Cu3Se8 [R-3]; r2SCAN; Re εr at 633 nm wavelength 2.2; absorptive part ε2 of the complex permittivity for 633 nm light 4.3
Cs₂MnCdBr₆ [P6̄m2], 2 + 2 superlattice; PBEsol (remark: not the ground state); mean atomic volume 32.7 A^3/atom
Fm-3m PrH2(111) on R-3m GeSb2Te4(0001); r²SCAN+rVV10; shortest film–substrate distance 3.00 Å; dipole potential step across the interface -1.19 eV
Ag2CO3 [P21/m], Ir substituting for Ag, 25% Ir; LDA (remark: doubtful); total magnetic moment per cell 0.465 Bohr magnetons; largest atomic spin magnetic moment 0.365 Bohr magnetons
MgZrCl₆(0001) surface [P3̄1c]; r²SCAN+rVV10; surface ionisation energy 8.54 eV
C₁₀H₆N₂S₂ [C2/c]; r²SCAN+rVV10; effective hole mass along a direction tilted 2° from the c axis 1.6 mₑ; mh* (∥ b) 2.5 mₑ
Ba₂TiS₄ [Pnma], niobium dopant on a titanium site, in the growth that favours it most; r²SCAN+rVV10 with HSE06 band edges (remark: further charges may be stable); formation energy with the Fermi level at midgap 0.23 eV
I4̄2d ZnSnAs₂(100) grown on P4̄m2 InGaAs₂(001) [zincblende (100)], coincidence cell 3; HSE06 (remark: not checked against measurements); band offset VBM(ZnSnAs₂) − VBM(InGaAs₂) 0.04 eV; band offset CBM(ZnSnAs₂) − CBM(InGaAs₂) 0.11 eV
cubic barium stannate; HSE06; calculated Eg (direct) 3.05 eV; calculated SOC-corrected band gap 2.61 eV; density 7.21 g cm⁻³; energy relative to competing phases -27 meV atom⁻¹ [experiment: smallest direct gap = 3.5 eV (cubic perovskite, approximate), band gap = 2.95 eV (cubic perovskite, single crystal, optical transmission), density = 7.24 g/cm³]
LaAgSnSe₃ [P2₁/m]; r²SCAN+rVV10; Vzz(Ag) 3.24 ×10²¹ V/m²; asymmetry parameter of the electric field gradient at Ag 0.59; Vzz(La) -6.15 ×10²¹ V/m²; asymmetry parameter of the electric field gradient at La 0.89; La quadrupolar coupling constant CQ (absolute value) 30.6 MHz; highest nuclear quadrupole resonance frequency of lanthanum 6.00 MHz
V₆Ni₁₆Si₇ [Fm3̄m]; r2SCAN; bulk elastic modulus 202 GPa
Hf4AlP [I422]; r2SCAN; density of states at the Fermi level with spin-orbit coupling 0.34 per eV per atom; cohesive energy with SOC 5.93 eV atom⁻¹
V6Zn [R-3]; r2SCAN; ΔEf -0.02 eV atom⁻¹
LaMgCu₂(101̄0) surface [P6₃/mmc], a half-occupied layer of Mg termination above LaCu₂; r2SCAN; isotropic surface stress f (tensile positive) 1.6 N/m
PdBrCl₃ [P1]; r²SCAN+rVV10; Pd–Cl nearest-neighbor distance 2.27 Å; Br–Br nearest-neighbor distance 2.45 Å
Sc₃Ni₈Pd [R3m]; r2SCAN; Vzz(Pd) 0.35 ×10²¹ V/m²; asymmetry parameter of the electric field gradient at Pd 0.00; Pd quadrupolar coupling constant CQ (absolute value) 5.58 MHz; highest nuclear quadrupole resonance frequency of palladium 1.68 MHz